DFT results

1. wolframite-type FeVO<sub>4</sub> (P2/c, #13): r2SCAN+U magnetic moment per atom 0.0 μ_B/atom
2. TiP-type ZrAs (P63/mmc), neutral Zr vacancy, 32-atom cell: DFT (LDA) electronic density of states near the Fermi level (within about 0.4 eV) 0.409 states/eV per atom
3. NaCl-type SrTe: DFT-PBEsol ΔE<sub>f</sub> -1.7 eV/atom
4. RbAg3Br4 (Pm-3m): DFT-PBE transverse wave speed c<sub>T</sub> in a polycrystalline solid 1.284 km/s, θ<sub>D</sub> from elastic constants 139.8 K
5. K2NbO3F (I4mm): r2SCAN+rVV10 hydrostatic piezoelectric charge coefficient 3.5 pC/N, lowest principal piezoelectric d coefficient (E ∥ polar axis) -1.4 pC/N, largest shear piezoelectric strain constant 32.1 pC/N
6. orthorhombic Cs<sub>2</sub>Cd<sub>3</sub>Pb (Pmma, #51): DFT-r2SCAN volume 38 Å^3/atom
7. orthorhombic MoAl<sub>6</sub> (Cmcm, #63): DFT-r2SCAN volume 17 Å^3/atom
8. hexagonal TiB<sub>2</sub>, biaxially strained by +1% in the (0001) plane: DFT-r2SCAN softest optical mode frequency at q = 0 (negative if unstable) 511.2 cm-1, phonon-limited basal-plane resistivity at 300 K 7.035 μΩ·cm, c-axis electron-phonon resistivity at 300 K 8.598 μΩ·cm, total EPC strength λ 0.125, electron mean free path (EMFP) at 300 K 36.57 nm; vs observed: unstrained TiB2 (P6/mmm): resistivity 6.6 μΩ cm (single crystal, 298 K, four-point ac impedance), resistivity 6.5 μΩ cm (single crystal, along c, 293 K)
9. bcc Fe (Im-3m): phonons alone in PBEsol, with the spins held in order, at 300 K phonon-limited electron mean free path at 300 K 11.0 nm, ρ<sub>ph</sub>(300 K) 5.92 μΩ·cm; vs observed: resistivity 10 μΩ cm (298 K)
10. orthorhombic Y<sub>2</sub>Co<sub>2</sub>Ga (Immm, #71): DFT-r2SCAN ρ<sub>calc</sub> 6.44 g cm⁻³, cohesion energy 4.43 eV/atom, N(E<sub>F</sub>) 0.35 per eV per atom
11. rhombohedral Sr<sub>2</sub>ScAsO<sub>6</sub> (R-3, #148): DFT-PBEsol ρ<sub>calc</sub> 5.50 g cm⁻³
12. CaGa2Cl6 (R-3): r2SCAN+rVV10 ΔE<sub>f</sub> -1.8 eV/atom